Calculated properties

Formula & Space group & Case & Theory & Bulk modulus B$_0$ [GPa] & experiment \\
\hline
LaMnSi & P4/nmm & - & r²SCAN & 61 & - \\
Gd$_3$CoNi & C2/m, monoclinic & - & r²SCAN & 50 & - \\
Ta$_3$NbCo$_2$ & Fmm2, orthorhombic & - & r²SCAN & 230 & - \\
ZnTi$_3$N$_2$ & P6$_3$/mmc, hexagonal & - & r²SCAN & 176 & - \\
Ca2AuN & Cmcm & - & r²SCAN & 65 & - \\
PuOsB$_4$ & Pbam, orthorhombic & - & r²SCAN & 243 & - \\
V2TaSn & Cmcm & - & PBEsol & 173 & - \\
InAl3N3As & Cm & on the lattice of InAl3N3P & PET-OMat-S (machine-learned potential) & 103 & - \\
RuGa$_2$Al$_6$ & P$\bar{6}$2m, hexagonal & - & r²SCAN & 100 & - \\
Zr$_2$Fe$_3$Ir & R$\bar{3}$m, rhombohedral & - & r²SCAN & 163 & - \\
LiSrAs & P4/nmm, tetragonal & - & HISS+SOC & 44 & - \\
MgMn$_2$Sb$_4$O$_{12}$ & P1, triclinic & - & r2SCAN+U & 100 & - \\
NiCu$_2$Zn$_5$ & I4/mmm, tetragonal & - & r²SCAN & 134 & - \\
L10 FePt & P4/mmm, tetragonal & - & r²SCAN & 218 & FePt (L1_0 tetragonal, P4/mmm): bulk modulus = 231 GPa (300 K, high-pressure synchrotron powder XRD) \\
Zr2TeSe & P-1 & - & PET-OMat-S (machine-learned potential) & 98 & - \\
MgCo5Ga4 & P4/mmm & - & r²SCAN & 130 & - \\
Ca$_6$RuN$_5$ & Cmcm, orthorhombic & - & r²SCAN & 82 & - \\
SrMgFe(PO$_4$)$_2$ & P$\bar{1}$, triclinic & - & r2SCAN+U & 89 & - \\
MgZnSi$_2$O$_6$ & C2/c, monoclinic & - & r²SCAN & 100 & - \\
MgZnNiTi$_3$O$_9$ & P3, trigonal & - & r2SCAN+U & 191 & - \\
Y$_6$Ru$_5$Pt & Immm, orthorhombic & - & r²SCAN & 120 & - \\
RbMgBO3 & P213 & - & r²SCAN & 62 & - \\
Sr$_4$La$_4$Al$_5$TaSi$_2$O$_{24}$ & P$\bar{4}$2m, tetragonal & - & r²SCAN & 203 & - \\
RbIn(SeO$_3$)$_2$ & Pnma, orthorhombic & - & r²SCAN & 36 & - \\